DFT results

MACE-MPA-0 (machine-learned potential) gives V4GaGeC2 [P-6m2] a volume of 12 Å³ per atom.
r2SCAN+U+rVV10 gives Cu(H3PO4)2(H2PO4)2 [P-1] a volume of 9 Å³ per atom.
DFT (r2SCAN) predicts that calcium telluride (CaTe) [No. 194] has a volume of 33 Å³ per atom. When CaTe (Fm-3m) is measured, the volume is 31.93 Å³/atom (diffraction).
DFT-PBEsol predicts that PbCdSe2 [No. 156] (external pressure of 6 GPa) has a volume of 29 Å³ per atom.
DFT (r2SCAN) predicts that CaSc2AlO [P4/mmm] has a volume of 18 Å³ per atom.
HSE06+D3 predicts that CsGdCdSe3 [No. 63] has a volume of 30 Å³ per atom. Experiment gives it a volume of 31.48 Å³/atom (153 K, diffraction).
DFT (r2SCAN) predicts that CaRhGe3 [No. 65] has a volume of 20 Å³ per atom.
DFT (r2SCAN) predicts that Hf4IrGa3 [No. 25] has a volume of 18 Å³ per atom.
r2SCAN+D3(BJ) predicts that As2Sb2S3 [No. 166] (remark: doubtful: it relaxed to a cell whose proportions differ from the given one's by over 8%) has a volume of 24 Å³ per atom.
hybrid DFT (HSE06) gives SrZrN2 [No. 122] (external pressure of 4.5 GPa) a volume of 17 Å³ per atom.
r2SCAN+D3(BJ) predicts that InAl5N6 [No. 157] has a volume of 11 Å³ per atom.
DFT (r2SCAN) predicts that La4Co3MnO12 [No. 2] has a volume of 12 Å³ per atom.
DFT (r2SCAN) gives Ti2V2C3 [No. 12] a volume of 11 Å³ per atom.
DFT (r2SCAN) gives BaLaWReN6 [No. 146] a volume of 14 Å³ per atom.
DFT (r2SCAN) gives AgCuPS4 [I-4] a volume of 22 Å³ per atom.
DFT (r2SCAN) gives ScFeCr2O6 [R3] (remark: not the ground state) a volume of 10 Å³ per atom.